Computed values

orthorhombic BaNi2Sn [Pmmn]; r2SCAN; atomic volume 23 A^3/atom
tetragonal Ti3RhPt2 [P4/mmm]; r2SCAN+SOC; atomic volume 15 A^3/atom
monoclinic BaMg3(P2O7)2 [P2_1/c]; r2SCAN; atomic volume 12 A^3/atom
LuAl(BO3)2 [R-3]; r2SCAN; atomic volume 9 A^3/atom
hexagonal W2Zr3N5 [P-6m2]; r2SCAN; atomic volume 11 A^3/atom
hexagonal ZrIrAl [P-62m]; r2SCAN; atomic volume 17 A^3/atom
tetragonal TiAl4 [I4/m]; r2SCAN; atomic volume 16 A^3/atom
orthorhombic Ge2ON2 [Cmc2_1]; r2SCAN; atomic volume 14 A^3/atom [observed: volume 13.68 Å³/atom (diffraction)]